Cs2TlAgBr6 (Fm-3m): theory against experiment

### Band gap
| source | value | notes |
|---|---|---|
| LDA | 0.00 eV | calculated |
| GGA-PBE | 0.00 eV | calculated |
| PBEsol-1/2, on the r2SCAN+rVV10 structure | 0.11 eV | calculated |
| PBE0 | 0.78 eV | calculated |
| revTPSS | 0.00 eV | calculated |
| r2SCAN+rVV10 | 0.00 eV | calculated |
| SCAN | 0.00 eV | calculated |
| PBE+D3 | 0.00 eV | calculated |
| HSE | 0.00 eV | calculated |
| vdW-DF2 | 0.00 eV | calculated |
| GGA-PBEsol | 0.00 eV | calculated |
| LAK | 0.00 eV | calculated |
| HLE17, on the r2SCAN+rVV10 structure | 0.00 eV | calculated |
| r²SCAN | 0.00 eV | calculated |
| measured | 0.95 eV | - |

### Lattice constant a
| source | value | notes |
|---|---|---|
| PBE+D3 | 11.13 Å | calculated |
| PBE0 | 11.22 Å | calculated |
| AM05 | 11.12 Å | calculated |
| r2SCAN+D4 | 11.11 Å | calculated |
| GGA-PBE | 11.3 Å | calculated |
| HSE | 11.18 Å | calculated |
| GGA-PBEsol | 11.01 Å | calculated |
| optB88-vdW | 11.17 Å | calculated |
| HSEsol | 11.01 Å | calculated |
| r2SCAN0 | 11.12 Å | calculated |
| r²SCAN | 11.15 Å | calculated |
| vdW-DF-cx | 11.06 Å | calculated |
| vdW-DF2 | 11.55 Å | calculated |
| LDA | 10.82 Å | calculated |
| measured | 11.08 Å | - |